{"compound": "LiMgPdSn-type MnFeCoGe", "method": "PBE", "cell volume per atom [Å^3/atom]": 11.6}
{"compound": "BaCuTe2", "space_group": "P4/nmm", "method": "PBE", "cell volume per atom [Å^3/atom]": 29.9}
{"compound": "ThRuTe", "space_group": "F-43m", "method": "r²SCAN", "computed minimum direct energy gap [eV]": 0.76}
{"compound": "GeO2", "space_group": "I41/amd", "method": "PET-OMat-S+D3(BJ) (machine-learned potential)", "average lattice thermal conductivity at 300 K [W m-1 K-1]": 28.56, "in-plane (⊥ c) lattice thermal conductivity at 300 K [W m-1 K-1]": 28.81, "c-axis lattice thermal conductivity at 300 K [W m-1 K-1]": 28.06, "κl,avg (300 K, no isotope scattering) [W m-1 K-1]": 29.40, "lab value": "GeO2 (P42/mnm): thermal conductivity 52.9 W/(m K) (film, 1100 nm, along c, 300 K, time-domain thermoreflectance)"}
{"compound": "BaSc2Rh4", "space_group": "P4/mmm", "method": "r²SCAN", "net spin moment [μ_B/atom]": 0.00}
{"compound": "Rb2BiPaO6", "space_group": "Fm-3m", "method": "r²SCAN+rVV10", "cell volume per atom [Å^3/atom]": 15.7}
{"compound": "InNbS2", "space_group": "P-6m2", "method": "r²SCAN", "computed band gap [eV]": 0.00}
{"compound": "beta-elemental tin", "method": "WC", "remark": "without LO-TO splitting", "highest Γ-point phonon frequency [cm-1]": 137, "lab value": "highest zone-centre phonon 125.1 cm⁻¹ (beta-Sn, body-centred tetragonal, 300 K, Raman scattering)"}
{"compound": "LaYSc2O6", "space_group": "Fm-3m", "system": "keeping the LaYAl2O6 lattice", "method": "PBEsol", "hole effective mass (harmonic mean over directions) [m0]": 0.633}
{"compound": "antimony(III) oxide fluoride", "space_group": "P-421m", "method": "PBE", "computed band gap [eV]": 2.85}
{"compound": "RbB2F7", "space_group": "C2", "method": "HSE06", "computed minimum direct energy gap [eV]": 10.36}
{"compound": "LiMgAs", "space_group": "F-43m", "method": "r²SCAN", "crystallographic density Dx [g/cm³]": 3.01, "decomposition energy (negative if stable) [meV/atom]": -88, "E_coh per atom [eV/atom]": 2.95}
{"compound": "Na2BeSnS4", "space_group": "I-4", "method": "HSE06", "computed band gap [eV]": 3.43}
{"compound": "Ta2PdS6", "space_group": "C2/m", "system": "2D form, 2-layer", "method": "PBE+D3(BJ)", "cleavage energy Ecl [J m⁻²]": 0.53}
{"compound": "gamma-molybdenum monocarbide", "system": "at 10 GPa", "method": "PET-OMAD-S (machine-learned potential)", "bulk modulus [GPa]": 367}
{"compound": "SrZn2Sb2", "space_group": "P-3m1", "method": "r²SCAN", "shear elastic modulus [GPa]": 19, "E-modulus [GPa]": 51}
{"compound": "AlB2-type niobium diboride", "method": "PBEsol", "cell volume per atom [Å^3/atom]": 9.1}
{"compound": "SnSiO4", "space_group": "I41/amd", "method": "PET-OMAD-S (machine-learned potential)", "cell volume per atom [Å^3/atom]": 10.7}
{"compound": "boron nitride", "space_group": "P63/mmc", "method": "PBEsol", "energy difference ΔE with respect to the zincblende phase [meV/atom]": 1702}
{"compound": "NaLiCo2O4", "space_group": "R-3m", "system": "periodic 1/1 multilayer", "method": "PBEsol", "formation enthalpy [eV/atom]": -1.48}
{"compound": "WReAl", "space_group": "P4/mmm", "method": "r²SCAN", "cell volume per atom [Å^3/atom]": 14.8}
{"compound": "CsGaS2-mC16", "space_group": "C2/c", "method": "r²SCAN+rVV10", "crystallographic density Dx [g/cm³]": 3.67, "decomposition energy (negative if stable) [meV/atom]": 26, "E_coh per atom [eV/atom]": 3.75}
{"compound": "CsCoTe2", "space_group": "P-1", "method": "r²SCAN+rVV10", "crystallographic density Dx [g/cm³]": 5.20, "decomposition energy (negative if stable) [meV/atom]": 88, "E_coh per atom [eV/atom]": 3.23}
{"compound": "rutile-type iridium dioxide", "system": "at 3 GPa", "method": "PET-OMAD-S (machine-learned potential)", "single-crystal elastic constant C44 [GPa]": 114.0, "Poisson's ratio (Voigt–Reuss–Hill average)": 0.352}
{"compound": "MnMo2O7", "space_group": "R-3", "method": "PBE+U", "cell volume per atom [Å^3/atom]": 22.0}
{"compound": "Na2NiScO4", "space_group": "P-1", "method": "r²SCAN+U", "crystallographic density Dx [g/cm³]": 4.12, "decomposition energy (negative if stable) [meV/atom]": 41}
{"compound": "ThCuAs2", "space_group": "P4/nmm", "method": "r²SCAN", "formation enthalpy [eV/atom]": -0.91}
{"compound": "U2N2Se", "space_group": "P-3m1", "method": "PBE", "formation enthalpy [eV/atom]": -1.46}
{"compound": "PbBr6", "space_group": "C2/m", "method": "r²SCAN", "crystallographic density Dx [g/cm³]": 4.60, "E_coh per atom [eV/atom]": 1.93}
{"compound": "Al3CrO6", "space_group": "R32", "method": "HSE06", "Heyd–Scuseria–Ernzerhof (HSE06) energy gap Eg [eV]": 5.60}
{"compound": "SmSbTe", "space_group": "I4/mmm", "method": "r²SCAN", "remark": "4f levels left out", "computed band gap [eV]": 0.00}
{"compound": "KAlICl3", "space_group": "Pnma", "method": "r²SCAN", "crystallographic density Dx [g/cm³]": 2.48, "decomposition energy (negative if stable) [meV/atom]": 6, "E_coh per atom [eV/atom]": 3.41}